Computed values

Q: What does r²SCAN+rVV10 give for ZnInSb in Pnma, no. 62?
A: The interband ε2 (0.5 eV) is 18, the interband ε2 (0.75 eV) is 40, the interband ε2 (1 eV) is 52, the interband ε2 (1.25 eV) is 52, the interband ε2 (1.5 eV) is 59 and the interband ε2 (2 eV) is 53.

Task: estimate the r²SCAN result for LaRh5Sb2 in Immm.
Answer: field gradient Vzz (La) 6.95 ×10²¹ V/m², field gradient's asymmetry (La) 0.68, quadrupole coupling size (La) 34.6 MHz, highest NQR line (La) 7.06 MHz, field gradient Vzz (Sb) 12.1 ×10²¹ V/m² and field gradient's asymmetry (Sb) 0.27

Task: estimate the HSE result for SbNSe in P21/c, no. 14.
Answer: computed least direct gap 2.17 eV, computed band gap with spin-orbit coupling 1.66 eV and computed least direct gap with spin-orbit coupling 2.13 eV

Task: estimate the vdW-DF-C09 result for Pt4S5Se3 in Pm, no. 6 (remark: doubtful: it includes the strain energy of another functional's geometry).
Answer: formation energy -0.47 eV per atom

Task: estimate the r²SCAN+rVV10 result for Cs4RbLi4Te4 in I4/mmm.
Answer: bulk modulus 12 GPa

Q: What does r²SCAN+rVV10 with HSE06 band edges give for SnWO4(010) on NaN3(01-12)?
A: The valence offset (film less substrate) is 1.03 eV and the conduction offset (film less substrate) is -2.43 eV.

Q: What does r²SCAN give for an Y2RuZn(102) slab in P4/mmm, no. 123 (top layer Y, then RuZn)?
A: The surface energy is 1.26 J/m².

Task: estimate the r²SCAN result for Sr2Pt4Si3Sb in P-4m2, no. 115.
Answer: formation energy -0.90 eV per atom

Q: What does r²SCAN give for Y2IrGa3 in P63/mmc, no. 194?
A: The computed band gap is 0.00 eV.

Q: What does r²SCAN give for Hf2Mo in Cmcm, no. 63 (+1% axial strain in the [010] direction)?
A: The volume is 19.8 Å³ per atom.

Task: estimate the r²SCAN result for Li3Y2PuS6 in C2/m, no. 12.
Answer: effective density of valence states at 300 K 9.9e+20 per cm³, distance to the next valence band of its spin 0.08 eV and distance to the valence top of the other spin 1.35 eV

Task: estimate the r²SCAN result for Y4IrIn in F-43m, no. 216.
Answer: electrons outside the atoms per formula unit 0.09

Task: estimate the GGA-PBEsol result for Cr4Zn2CN in P-3m1, no. 164.
Answer: formation energy -0.20 eV per atom

Q: What does r²SCAN give for a PrNi2Sn2(105) slab in I4/mmm, no. 139 (nonmagnetic calculation)?
A: The surface energy is 0.92 J/m².

Q: What does r²SCAN+rVV10 give for KCdPuTe3 in Cmcm, no. 63?
A: The nearest neighbours (Cd–Te) is 2.79 Å, the nearest neighbours (Pu–Te) is 3.16 Å and the nearest neighbours (K–Te) is 3.54 Å.

Q: What does rVV10 give for livingstonite (HgSb4S8)?
A: The volume is 25.0 Å³ per atom.
Experimentally, it has a volume of 24.64 Å³/atom (diffraction).

Q: What does r²SCAN give for PdSnF6 in P-31c, no. 163?
A: The bulk over shear modulus is 1.79, the longitudinal sound speed is 3.76 km/s, the transverse sound speed is 2.13 km/s, the mean sound speed is 2.37 km/s, the Debye temperature is 295 K and the minimum lattice thermal conductivity is 0.78 W/(m K).

Task: estimate the r²SCAN result for Rb2ZnPt2O6 in C2/m, no. 12.
Answer: mean electron effective mass 1.70 electron masses

Task: estimate the r²SCAN+rVV10 result for CsAgBr2 in Cmcm, no. 63.
Answer: mean on site force constant (Cs) 24 N/m, mean on site force constant (Ag) 41 N/m and mean on site force constant (Br) 45 N/m

Q: What does r²SCAN give for Nb5Ge2P in I4/mcm?
A: The bulk modulus is 195 GPa.

Task: estimate the r²SCAN + spin-orbit coupling result for holes in CaPtSi in P213 (remark: The undoped crystal's own electrons and holes change the coefficient by 10 μV/K or more up to 10²¹ per cm³ at 300 K, up to 10²¹ at 600 K and up to 10²¹ at 900 K, and the second set's often at heavier doping and lower temperature too. Those values hang on the overlap, and on giving electrons and holes the same relaxation time. HSE06 gives these bands no gap).
Answer: Seebeck coefficient at 900 K (doping 1e+18 per cm³) 23 μV/K, Seebeck coefficient at 900 K (doping 1e+19 per cm³) 23 μV/K, Seebeck coefficient at 900 K (doping 1e+20 per cm³) 23 μV/K and Seebeck coefficient at 900 K (doping 1e+21 per cm³) 23 μV/K

Q: What does r²SCAN give for CaAl2Si6O16·5H2O in P21?
A: The bulk modulus is 53 GPa.

Task: estimate the r²SCAN+rVV10 result for Cs2U2ZrSe6 in C2/m, no. 12.
Answer: nearest neighbours (Zr–Se) 2.74 Å, nearest neighbours (U–Se) 2.91 Å and nearest neighbours (Cs–Se) 3.55 Å

Q: What does r²SCAN give for Ti4CuSi4 in C2/m, no. 12?
A: The states at the Fermi level is 0.45 per eV per atom.